Simulation summary

r2SCAN gives PrP3O9·3H2O [P-6] a K0 of 44 GPa.
r2SCAN+rVV10 predicts that B1 S3 Te4 Y8 [R-3m] has a mean imaginary part of the interband dielectric function from 800 to 2500 nm of 13.
r2SCAN predicts that cotunnite-type BaF2 has a me* along b of 0.63 m0, a me* along c of 0.88 m0 and an a-axis electron effective mass of 0.90 m0.
r2SCAN predicts that YRh2PtB [P4/mmm] has a minimum platinum–boron bond distance d_min of 2.10 Å, a minimum rhodium–boron bond distance d_min of 2.11 Å and a minimum yttrium–rhodium bond distance d_min of 2.97 Å.
r2SCAN+rVV10 gives orthorhombic CsPbBr3 an electron effective mass mn* (density of states) of 1.9 m0, a CB effective density of states at 300 K of 6.7e+19 per cm³, a spacing of the two lowest CBs of 0.00 eV, an effective hole mass of 2.1 m0, a density-of-states mass md* for holes of 3.3 m0 and an effective DOS Nv (T = 300 K) of 1.5e+20 per cm³. Measurements on it find a hole mass of 0.26 m_e (angle-resolved photoelectron spectroscopy).
r2SCAN predicts that Fe2 Pd8 Te1 [C2/m] has a modulus of elasticity in shear of 39.6 GPa, a modulus of elasticity of 110 GPa, a lateral contraction ratio ν of 0.38, a density ρ of 10.8 g/cm3, a K of 156 GPa and an elastic anisotropy (universal index) of 1.1.
r2SCAN predicts that a random alloy of Mg0.625Cu0.375WO4 [P2/c] has a mean separation between nearest-neighbor magnesium and oxygen atoms of 2.10 Å and a mean separation between nearest-neighbor copper and oxygen atoms of 2.09 Å.
PET-OMat-S (machine-learned potential) predicts that ordered SrScIn0.75Ga0.25 [I4mm] (-1% uniaxial strain along [110]) has a lowest optical phonon frequency at Γ (imaginary shown as negative) of 58.51 1/cm.
TASK predicts that Cd1 Cu3 O6 Zn2 [P3m1] has a D(E) averaged from about 0.4 eV below to about 0.4 eV above EF of 0.420 states/eV per atom, a spin polarization ratio near the Fermi energy of -79.71 % and a maximum site-projected spin moment of 0.643 Bohr magnetons.
r2SCAN predicts that Ge1 Pt2 Sc2 Te1 [I-42d] has a cell volume per atom of 20.6 Å³ per atom.
r2SCAN+rVV10 predicts that Ba2 Cu3 Mg1 Sb4 [P-4m2] has a theoretical band gap of 0.00 eV.
HSE06 predicts that MnFe2Zn [P4/mmm] has a net magnetization of 1.18 μB per atom.
r2SCAN gives the (011) surface of Pt3 Rh1 Y4 [Pmm2] (terminated by half a plane of Pt over Y, Y and Rh) a work function of 3.19 eV.
r2SCAN+rVV10 predicts that the tetragonal AlGaAs2(100) [zincblende (110)]/tetragonal InGaAs2(100) [zincblende (110)] interface (remark: not checked against measurements) has a valence band offset of AlGaAs2 with respect to InGaAs2 of -0.40 eV and a conduction band offset of AlGaAs2 with respect to InGaAs2 of 0.73 eV.
HISS gives the (110) surface of elpasolite K2NaCrF6 (5.8 Å film) (remark: doubtful: it includes the strain energy of another functional's geometry) an E_surf of 0.47 J m⁻².
r2SCAN+rVV10 shifted to the HSE06 gap predicts that C24H30S2Se4 [P-1] has a RI (long-wavelength limit) of 2.07, an electronic contribution to the dielectric constant of 4.27, an optical constant n at 589 nm of 2.66, a long-wavelength Δn of 0.797, an optical anisotropy Δn (589 nm) of 2.042 and an optical absorption edge at 1 μm⁻¹ (direct transitions only) of 2.15 eV.
r2SCAN predicts that Al2 V1 Zn1 [P4/mmm] has a cell volume per atom of 14.4 Å³ per atom.
r2SCAN+rVV10 predicts that La2 N1 Sb1 [P4/nmm] has a net magnetization of 0.00 μB per atom.
r2SCAN predicts that Co1 Si2 Zr2 [C2/m] (-0.8% uniaxial strain along [010]) has a lowest optical phonon frequency at Γ (imaginary shown as negative) of 129.8 1/cm.
r2SCAN and HSE06 gives C6 Cs2 K1 Mn1 N6 [P2_1/c] an electronic contribution to the dielectric constant of 2.31, a lattice contribution to the permittivity ε_latt of 2.96, a RI of 1.52, a birefringence Δn of 0.018, a reflectivity below the band gap of 0.043 and an electronic polarizability volume of 25.7 Å³ per formula unit.
r2SCAN+rVV10 with HSE06 band edges predicts that the Te_Hg defect in ordered Hg0.5Cd0.5Te [P3m1] (in the growth that favours it most) (remark: further charges may be stable) has a defect formation energy ΔHD,q (q = +2, EF = EV) of 1.06 eV, a defect formation energy ΔHD,q (q = +1, EF = EV) of 1.09 eV and a defect formation energy ΔHD,q (q = 0, EF = EV) of 1.32 eV.
PBEsol gives δ-Al3Ni2 (-1% uniaxial strain along [11-20]) a cell volume per atom of 13.4 Å³ per atom.
LDA predicts that the (110) surface of Co1 Rh1 Sn1 Ti1 [F-43m] (4.4 Å film) (remark: not the ground state) has a D(E) averaged from about 0.2 eV below to about 0.2 eV above EF of 0.880 states/eV per atom and a maximum site-projected spin moment of 0.000 Bohr magnetons.
r2SCAN+rVV10 predicts that hexagonal LaSeF(0001) grown on cubic InAs(111)A has an interfacial work of separation of 1.03 J m⁻², a d_min (film–substrate) of 2.55 Å and an interface dipole Δ of 1.09 eV.
r2SCAN+U predicts that the (001) surface of F6 Na3 V1 [P2_1/c] (terminated by Na over F, from the bulk band edges) has a surface electron affinity of 2.55 eV.
r2SCAN + spin-orbit coupling gives free carriers (electrons) in Cu2 Mg1 S2 Se2 Si1 [C2] a (PF/τ)_max (300 K, abs(S) ≥ 100 μV/K) of 1.9 ×10¹⁰ W/(m K² s) and a (PF/τ)_max (600 K, abs(S) ≥ 100 μV/K) of 5.1 ×10¹⁰ W/(m K² s).
r2SCAN gives ordered Mo0.75W0.25O3 [P1] (+3% biaxial strain in the (001) plane) (remark: doubtful: two programs disagree under PBEsol) a mean in-plane stress (negative in compression) of 0.682 GPa.
r2SCAN gives Ca1 Cu1 Sn2 Zn1 [I-4m2] a mean imaginary part of the interband dielectric function from 800 to 2500 nm of 16.
r2SCAN gives monazite-type LaVO4 a mean linear CTE at 300 K of 8.2 10⁻⁶/K, an average linear CTE (300–1000 K) of 9.2 10⁻⁶/K, a fully quasi-harmonic thermal expansion coefficient at 300 K of 8.5 10⁻⁶/K, a mean Gruneisen coefficient γ(300 K) of 1.12, a thermal pressure coefficient γV at 300 K of 2.5 MPa/K and a volumetric expansion from zero-point vibrations relative to the static lattice of 0.58 % of volume. When it is measured, the linear thermal expansion coefficient is 9.74 10⁻⁶/K (303 to 1173 K, high-temperature powder XRD).
r2SCAN predicts that Ho2O2(SO4) [C2/c] (at 300 K) has a force from third-order IFCs as % of that from second-order IFCs at classical thermal displacements of 13, a four-phonon share of heat-carrying phonon scattering in per cent of 9 and a percentage contribution of tunneling to thermal conductivity of 8.
r2SCAN predicts that Cu1 Ga4 Pt1 Y2 [Amm2] has an unscreened plasma energy of the conduction electrons of 3.39 eV, a minimum unscreened plasma energy over polarizations of 2.67 eV, an energy of the lowest-lying plasmon of 14.27 eV, an absorptance averaged over the solar spectrum in the opaque limit of 45 %, a daylight transmission at 10 nm thickness of 22 % and a bandwidth of hyperbolic dispersion of 0.00 eV.
r2SCAN+rVV10+SOC predicts that C18H14O2Se2 [P-1] (+0.75% biaxial strain in the (010) plane) has a theoretical lowest direct band-gap energy E_dir of 1.115 eV.